Ga6Se5S (Cm), free-standing 2D crystal, 1 layer; GLLB-SC; mean electron mass: 0.20 electron masses
Na3La2US6 (C2/m); r²SCAN; mean Bader charge (Na): 0.87 e; mean Bader charge (La): 1.90 e; mean Bader charge (U): 1.95 e; mean Bader charge (S): -1.39 e
La2Ir2O7 (Fd-3m); r²SCAN; sizes of spin moments (with spin-orbit coupling, Ir): 0.00 μB
TiNbGe2As2 (P4mm); HISS; lowest optical phonon at the zone centre (negative if imaginary): 110.7 cm⁻¹
Sr2CuWO6 (C2/m); r²SCAN; volume: 12.6 Å³ per atom [experimental value: Sr2CuWO6 (I4/m): volume 12.40 Å³/atom (diffraction)]
Lu4Zr3O12 (P1); r²SCAN; isochoric specific heat at 298 K: 0.318 J/(g K)
TiMo2S5Se (P3m1); HSE06+D3(BJ); density of states within about 0.2 eV of the Fermi level: 0.110 states/eV per atom
CaMg3In2 (C2/m); r²SCAN; absorption of a small sphere in water (400 to 700 nm): 11 μm²/μm³; absorption of a small sphere in water (700 to 1350 nm): 3.4 μm²/μm³
La8SnBi5 (I-4), (110) surface, ending in La over Bi; r2SCAN+rVV10; work function: 3.10 eV
Sc6As2S (C2/m), (310) surface; RPBE; adsorption energy of N by RPBE: -3.22 eV
Ca3Pt2Al2 (Pbcm); r²SCAN; nearest neighbours (Pt–Al): 2.52 Å; nearest neighbours (Ca–Pt): 2.98 Å; nearest neighbours (Ca–Al): 3.03 Å
Hf2GaC (R-3m), +1.5% uniaxial strain along [11-20]; r²SCAN; lowest optical phonon at the zone centre (negative if imaginary): 117.3 cm⁻¹
Cs6BrF5 (C2/m); r2SCAN+rVV10; distance to the next valence band: 0.01 eV
Cr2Mn5N2 (C2/m); r²SCAN; net moment: 0.00 μB per atom
C2H4N4O2S2 (P2_1/c); HSE; computed least direct gap: 4.27 eV; computed band gap with spin-orbit coupling: 4.25 eV
ScSbSe3 (R3m), at 600 K; r2SCAN+rVV10; frequency below which heat is carried in 100 nm grains (50%): 47 cm-1; frequency below which heat is carried in 100 nm grains (90%): 104 cm-1
Zr2SSeTe2 (Pm), sheet, 3 layers; r2SCAN+D3(BJ); cleavage energy: 0.37 J/m²
alpha-Si3N4, Rh_{Si} defect, site 6c at 0.08 0.51 0; HSE; zero phonon line (electron capture at charge 0): 3.52 eV; relaxation energy (electron capture at charge 0): 0.79 eV; mean phonon energy (electron capture at charge 0): 103 meV; lower bound on the Huang Rhys factor (electron capture at charge 0): 7.6; classical barrier to nonradiative capture (electron capture at charge 0): 2.39 eV; emission peak if radiative (electron capture at charge 0): 2.74 eV
monoclinic Ga2O3, (Ti_{Ga} + C_{O}) complex; r²SCAN (remark: the host may rearrange around C_O–Ti_Ga(+5); C_O–Ti_Ga(+5) may not be converged); metastable transition level above valence band (+5/+4): 0.93 eV
SrC2-II, v_{Sr} (q = 0) defect, Sr-rich; r²SCAN; defect formation energy: 4.43 eV
CuGeSbTe (R3m); r²SCAN; energy of formation: -0.04 eV per atom
Cs2MgNiCl6 (P-3m1); r2SCAN+U+rVV10; mean electron mass: 16.00 electron masses
Ga2SbTe4Cl7 (P2_1/c); r2SCAN+rVV10 shifted to the HSE06 gap; refractive index at 589 nm (along b): 2.61; refractive index at 589 nm (at 41° from c): 2.66; refractive index at 589 nm (at 15° from a): 2.85
HfZrB (P2/m); MACE-MPA-0 (machine-learned potential); volume: 16.6 Å³ per atom